With hybrid DFT (HSE06), we obtain for KBaPS4 in Pnma a calculated least direct gap of 3.31 eV and a calculated band gap with spin-orbit coupling of 3.30 eV. With hybrid DFT (HSE06), we obtain for InSbO4 in No. 65 a calculated least direct gap of 2.49 eV, a calculated band gap with spin-orbit coupling of 2.50 eV and a calculated least direct gap with spin-orbit coupling of 2.50 eV. With DFT (r2SCAN), we obtain for Tl3PS4 in No. 62 a calculated least direct gap of 2.44 eV. In the lab, Tl3PS4 (Pnma) shows a band gap of 2.0 eV (from S K emission and absorption edges, error 0.2 eV, X-ray emission and absorption). Calculations on Ra3MnO5 in I4/mcm with hybrid DFT (HSE06) yield a calculated least direct gap of 2.72 eV and a calculated band gap with spin-orbit coupling of 2.67 eV. With hybrid DFT (HSE06), we obtain for Ba2P2S6 in No. 14 a calculated least direct gap of 4.30 eV and a calculated band gap with spin-orbit coupling of 4.30 eV. Experimentally, Ba2P2S6 (P21/c) has a band gap of 4.3 eV (powder, 295 K, UV-vis diffuse reflectance). With hybrid DFT (HSE06), we obtain for BaSeO4 in I41/a a calculated least direct gap of 6.13 eV and a calculated band gap with spin-orbit coupling of 5.98 eV. With hybrid DFT (HSE06), we obtain for RbTlPuF6 in P-31c a calculated least direct gap of 3.90 eV. With CAM-B3LYP, we obtain for marcasite-type RuSb2 (at the r²SCAN equilibrium geometry) a calculated least direct gap of 3.30 eV. Experimentally, RuSb2 (Pnnm) has a smallest direct gap of 0.79 eV (orthorhombic marcasite-type, single crystal, along c, infrared reflectivity).